First-principles data

## C19H20INO3 (P1)
r²SCAN+rVV10 results
average volume per atom: 10 Å^3/atom
experiment: volume = 10.02 Å³/atom (100 K, diffraction)

## KFeO2 (potassium ferrite) (Cc)
DFT-r2SCAN results
average volume per atom: 20 Å^3/atom
experiment: KFeO2 (Pbca): volume = 15.55 Å³/atom (diffraction)

## CoIrAl2 (Fm-3m)
DFT-r2SCAN results
average volume per atom: 13 Å^3/atom

## MgBiF6 (R-3m), at p = 8 GPa
DFT-PBEsol results
average volume per atom: 12 Å^3/atom

## K2NaLaF6 (I4/m), +0.75% biaxial strain parallel to (001)
SevenNet-l3i5 (machine-learned potential) results
average volume per atom: 19 Å^3/atom

## GeV3C3Sn (Amm2)
DFT-r2SCAN results
average volume per atom: 15 Å^3/atom

## gamma-glycine (C2H5O2N) (P31)
r²SCAN+rVV10 results
average volume per atom: 7 Å^3/atom
experiment: volume = 7.80 Å³/atom (173 K, diffraction)

## AgPb2IrO6 (R3)
DFT-r2SCAN results
average volume per atom: 14 Å^3/atom

## Pb3Cd2SeTe4 (R-3m)
DFT-r2SCAN results
average volume per atom: 31 Å^3/atom

## Nb4W (I4/m)
DFT-r2SCAN results
average volume per atom: 18 Å^3/atom

## NbCo3Ge2 (P4/mmm)
MACE-MPA-0 (machine-learned potential) results
average volume per atom: 13 Å^3/atom

## Gd4N2SeS2 (C2/m)
DFT-r2SCAN results
average volume per atom: 23 Å^3/atom

## Ba2V5O9 (P4/mmm)
DFT-r2SCAN results
average volume per atom: 11 Å^3/atom

## VTlF3 (Pm-3m)
AM05 results
average volume per atom: 14 Å^3/atom

## TlV2S4 (Imm2)
DFT-r2SCAN results
average volume per atom: 21 Å^3/atom

## NbMo2RuN4 (P3m1)
DFT-r2SCAN results
average volume per atom: 10 Å^3/atom

## MgSi (Cmcm), NSP calculation
DFT-r2SCAN results
average volume per atom: 21 Å^3/atom

## Ca2MnTa2O8 (C2/c)
r²SCAN+U results
average volume per atom: 13 Å^3/atom

## Ca2MgNSb (P4/mmm)
DFT-PBEsol results
average volume per atom: 20 Å^3/atom

## Pd6AuCu (P4/mmm), -1.2% uniaxial deformation along [001]
DFT-r2SCAN results
average volume per atom: 15 Å^3/atom

## Hf2CS MAX phase
WC results
average volume per atom: 15 Å^3/atom

## YZnPtGe2 (F222)
HSE03 results
average volume per atom: 18 Å^3/atom

## Bi2WO6 (bismuth tungstate) (Aea2)
DFT-HSE06 results
average volume per atom: 14 Å^3/atom
experiment: Bi2WO6 (Pca21): volume = 13.53 Å³/atom (296 K, diffraction)

## Sc2RuGa3 (R-3m)
DFT-r2SCAN results
average volume per atom: 17 Å^3/atom